When Na2Ca3PuO6 in C2/m is calculated with r²SCAN+U, the energy of formation is -2.96 eV/atom.
When tetragonal CuTl₂Br₄ in P4/mmm is calculated with r²SCAN+U+rVV10, the largest spin moment within a sphere is 0.44 μB.
When trigonal Ga₂NiRh₃ in P3̄m1 is calculated with MACE-MPA-0 (machine-learned potential) (remark: without LO-TO splitting), the top optical phonon is 206 cm-1.
When rhombohedral SnBi₃Rb₃S₈ in R3̄m is calculated with r²SCAN+rVV10 shifted to the HSE06 gap, the refractive index at 589 nm (across c) is 2.92 and the refractive index at 589 nm (along c) is 2.56.
When rhombohedral GaSiTe in R3̄m is calculated with HSE06 with spin–orbit coupling, the undoped conductivity over relaxation time (a, 600 K) is 0.00014 ×10¹⁸ per Ω m s, the undoped conductivity over relaxation time (a, 900 K) is 0.0087 ×10¹⁸ per Ω m s, the undoped conductivity over relaxation time (c, 600 K) is 0.00027 ×10¹⁸ per Ω m s and the undoped conductivity over relaxation time (c, 900 K) is 0.015 ×10¹⁸ per Ω m s.
We ran DFT-HSE06 on silicon impurity on the gallium site at the Al(001)/GaAs(001) interface, arsenic-terminated (1.56×10¹⁴/cm²) (remark: an idealized interface; the same calculation in r2SCAN failed its lab check on Si and Ge) and found that its shift of the electron barrier (doped less clean) is -0.56 eV.
We ran r²SCAN+rVV10 on Na₂S(110) grown on CdTe(110) and found that its work of separation is 0.800 J/m², its shortest distance across is 2.60 Å and its interface dipole is -1.57 eV.
When orthorhombic RbO₂ in Immm is calculated with DFT-r2SCAN, the density is 3.31 g/cm³. When RbO2 (I4/mmm) is measured, the density is 3.05 g/cm³.
When a sheet of monoclinic Sn₃ZrS₇Se in Pm (1-layer slab) is calculated with rVV10 (remark: doubtful: the gap is so narrow that the bands may be inverted), the hole mass (harmonic mean over directions) is 0.311 m_e.
When the (010) surface of IrSbS in Pca21 (ending in S over Ir, from the bulk band edges) is calculated with DFT-r2SCAN, the surface ionization energy is 5.87 eV.
When CaLaAgZn in F-43m is calculated with DFT-r2SCAN, the interband ε2 (0.5 eV) is 76, the interband ε2 (0.75 eV) is 27, the interband ε2 (1 eV) is 20, the interband ε2 (1.25 eV) is 15, the interband ε2 (1.5 eV) is 14 and the interband ε2 (2 eV) is 13.
When orthorhombic RbH₄Cl in Pmmn is calculated with r²SCAN with spin–orbit coupling, the valence spin splitting is 0.00 meV, the valence spin splitting coefficient α is 0.00 eV Å, the conduction spin splitting is 0.00 meV and the conduction spin splitting coefficient α is 0.00 eV Å.
We ran DFT-r2SCAN on monoclinic Zn₃Ir₂Sr₄ in C2/m and found that its volume is 26.8 Å³/atom.
When C2H8Cl3CuN in P-1 is calculated with r²SCAN+rVV10, the magnetisation is 0.034 T.
We ran DFT-HSE06 on S on O's site next to S on O's site in monoclinic HfO2 in P21/c (remark: S_O–S_O(+6) may not be converged; the host may rearrange around S_O–S_O(+6); a level of S_O–S_O may be missing) and found that its net spin moment (charge +6) is 0 μB.
When tetragonal Al₄Cu₂MoNb in P4̄m2 is calculated with MS-PBEl, the density of states within about 0.2 eV of the Fermi level is 0.648 states/eV per atom.
When trigonal SnFe₂Br₆Cl₂ in P3̄ is calculated with r²SCAN+U+rVV10, the mean electron mass is 8.50 m_e.
We ran r²SCAN+rVV10 on rhombohedral Na₃CmCl₆ in R3 and found that its energy above hull is 31 meV/atom, its cohesive energy is 3.85 eV/atom, its density is 3.38 g/cm³, its net moment is 7 μB per formula unit and its formation energy with spin-orbit coupling is -2.301 eV/atom.
When Co at the Cu position in cubic Cu₄PdSb in F4̄3m (sublattice concentration 1/16) is calculated with PET-OMat-S (machine-learned potential), the substitution energy is 0.57 eV.
We ran r²SCAN with spin–orbit coupling on tetragonal Ga₃CuAs₂Te₂ in P4̄m2 (remark: The undoped crystal's own electrons and holes change the coefficient by 10 μV/K or more up to 10¹⁹ per cm³ at 600 K and up to 10¹⁹ at 900 K, and the second set's often at heavier doping and lower temperature too. Those values, of which some even have their sign reversed, hang on the gap, and on giving electrons and holes the same relaxation time. r2SCAN usually makes a gap too narrow. HSE06 gives these bands a gap of 0.80 eV) and found that its undoped conductivity over relaxation time (a, 300 K) is 0.0023 ×10¹⁸ per Ω m s, its undoped conductivity over relaxation time (a, 600 K) is 0.16 ×10¹⁸ per Ω m s, its undoped conductivity over relaxation time (a, 900 K) is 1.0 ×10¹⁸ per Ω m s, its undoped conductivity over relaxation time (c, 300 K) is 0.0017 ×10¹⁸ per Ω m s, its undoped conductivity over relaxation time (c, 600 K) is 0.13 ×10¹⁸ per Ω m s and its undoped conductivity over relaxation time (c, 900 K) is 0.73 ×10¹⁸ per Ω m s.
When the (51-1) surface of V8MoTc2 in C2/m is calculated with DFT-r2SCAN, the surface energy is 2.93 J/m2.
We ran DFT-r2SCAN on Ba7H12F2 in P-6 and found that its calculated band gap is 3.77 eV.
We ran DFT-r2SCAN on orthorhombic Au₂V in Cmcm and found that its volume is 16.7 Å³/atom. Experiment gives Au2V (Cmcm) a volume of 15.93 Å³/atom (diffraction).
When monoclinic Ni₃Pt₃Co₂ in Pm is calculated with r²SCAN+rVV10, the net moment is 0.93 μB/atom.
When a dilute Mo solute in orthorhombic V₃GeN in Cmcm is calculated with DFT-r2SCAN (remark: it replaces V), the heat of solution at saturation is 0.58 eV and the change of volume is 2.6 Å³ per solute atom.
When interstitial O in Ba3Zr2O7 in I4/mmm is calculated with DFT-HSE06, the transition level above valence band (0/-2) is 2.56 eV and the transition level below conduction band (0/-2) is 2.12 eV.
When a-Zr₀.₄Bi₀.₃₄Te₀.₂₆O₁.₈₃ is calculated with r²SCAN+rVV10 (remark: a learned potential made the glass), the harmonic heat capacity (500 K) is 0.377 J/(g K) and the harmonic heat capacity (600 K) is 0.388 J/(g K).
We ran DFT-r2SCAN on orthorhombic Mg₃O₂H₂F₄ in Pnnm and found that its electron mass (along b) is 0.50 m_e, its electron mass (along a) is 0.51 m_e and its electron mass (along c) is 0.51 m_e.
We ran r²SCAN+DMFT at 600 K with U = 3.1 eV and J = 0.48 eV, paramagnetic on tetragonal Nb₃Sr₄O₁₀ in I4/mmm (u: 3.1, j: 0.48, double counting: following, bands: r2scan, kelvin: 600) and found that its paramagnet's gap by DMFT is 0.0 eV, its mass enhancement by DMFT is 1.25, its electronic heat capacity coefficient γ by DMFT, per formula unit is 14.2 mJ/(mol K²) and its largest instantaneous local moment along one axis by DMFT is 1.48 μB.
We ran DFT-r2SCAN on tetragonal Ni₂WC₈N₈ in I4/mcm and found that its lattice thermal conductivity in its best direction at 300 K by the Boltzmann equation in r2SCAN is 3.11 W/(m K).
When a Cu antisite on the Zr site in orthorhombic ZrCuKSe₃ in Cmcm is calculated with r²SCAN with HSE06 band edges (remark: further charges may be stable), the unpaired electrons (charge -2) is 1 and the unpaired electrons (charge -3) is 0.00.
When amorphous hafnium aluminum silicon oxynitride (Hf₀.₆₅Al₀.₂Si₀.₁₅O₀.₇₆N₀.₇₆) is calculated with r²SCAN+rVV10 (remark: a learned potential made the glass), the electronic dielectric constant is 5.18 and the static dielectric constant is 21.9.